First-principles data

## amorphous Ni4W3B2P
r2SCAN results
remark: a learned potential made the glass; not converged
thermopower at 300 K: -0.2 μV K⁻¹

## V3Ru4Ge (R-3m)
r2SCAN results
ρλ along the worst axis: 24.5 ×10⁻¹⁶ Ω m²
degree of spin polarization of the current: 32 %

## LaScPd2Ga2(10-10) (P-3m1, #164), 15.4 Å slab
r²SCAN+SOC results
DOS within ~0.2 eV of EF: 0.735 states/eV per atom

## zinc-blende SiGe (F-43m), at 3 GPa
PET-OMAD-S (machine-learned potential) results
remark: without LO-TO splitting
ω_max(Γ): 418 cm⁻¹
experiment: Si0.5Ge0.5 (diamond-type random alloy, Fd-3m): highest zone-centre phonon = 490 cm⁻¹ (film, 300 K, Raman scattering)

## Ba2GeS4 (Pnma, #62), iron substitutional on germanium
r²SCAN+rVV10 with HSE06 band edges results
remark: The perfect crystal gains by a distortion that a defect or a carrier set off in another calculation, so it is probably unstable at 0 K, and these numbers are for the undistorted form
double acceptor level (-/2-) above Ev: 2.82 eV
double acceptor level (-/2-) below Ec: 0.55 eV

## Y4Ni4Al (C2/m, #12)
r2SCAN results
Im ε_inter at ħω = 0.5 eV: 88
Im ε_inter at ħω = 0.75 eV: 59
Im ε_inter at ħω = 1 eV: 37
Im ε_inter at ħω = 1.25 eV: 24
Im ε_inter at ħω = 1.5 eV: 20
Im ε_inter at ħω = 2 eV: 18

## K3Mn2GeCl9 (P-3m1, #164)
r²SCAN+U+rVV10 results
shortest Mn–Cl bond length: 2.50 Å
shortest Ge–Cl bond length: 2.59 Å
shortest K–Cl bond length: 3.56 Å

## FeCrV4O12 (C2, #5)
r²SCAN+U results
remark: without LO-TO splitting
ω_max(Γ): 909 cm⁻¹

## Cs3Nb2BiO9 (P-3m1, #164)
HSE06 results
ρ: 7.256 g cm⁻³
average nearest-neighbour interatomic distance: 2.213 Å
cell parameter a: 5.870 Å
cell parameter along the c axis: 7.190 Å
average distance from the Cs site to its 12 nearest neighbors: 2.936 Å

## K2HgSnSe4 (I-42m, #121)
r²SCAN and r²SCAN+rVV10 results
remark: signs depend on the cell's orientation
electronic contribution to the electro-optic coefficient r63: 2.58 pm/V
electronic contribution to the electro-optic coefficient r41: 1.75 pm/V

## B2 ScIr
HSE06, corrected for spin-orbit coupling results
heat of formation: -1.18 eV/atom
experiment: formation enthalpy = -179.4 kJ/mol (powder, direct synthesis calorimetry)

## VPd3 (Pm-3m, #221)
PBEsol+DMFT results
highest long-lived on-site d-electron moment in the paramagnetic (PM) phase: 1.740 Bohr magnetons
maximum equal-time d-shell moment: 2.446 Bohr magnetons
QP mass enhancement: 2.602

## SrMg2As2 (P-3m1)
r²SCAN with the gap of HSE06, with independent particles results
max. principal RI (λ = 1550 nm): 2.82

## BaSr2AlO4F (I4/mcm, #140)
r2SCAN results
electric field gradient Vzz at Ba: 7.37 ×10²¹ V/m²
asymmetry parameter η of the Ba EFG tensor: 0.00
magnitude of the Ba quadrupole coupling constant: 42.0 MHz
highest-frequency Ba NQR line: 21.0 MHz
electric field gradient Vzz at Sr: 3.73 ×10²¹ V/m²
asymmetry parameter η of the Sr EFG tensor: 0.64

## Ca2Mg2Cu3 (C2/m, #12)
r2SCAN results
mean atoms-in-molecules (AIM) charge on Ca: 1.21 e
mean atoms-in-molecules (AIM) charge on Mg: 1.31 e
mean atoms-in-molecules (AIM) charge on Cu: -1.68 e

## ZnFeO3 (P-1, #2)
r²SCAN+U results
heat of formation: -1.43 eV/atom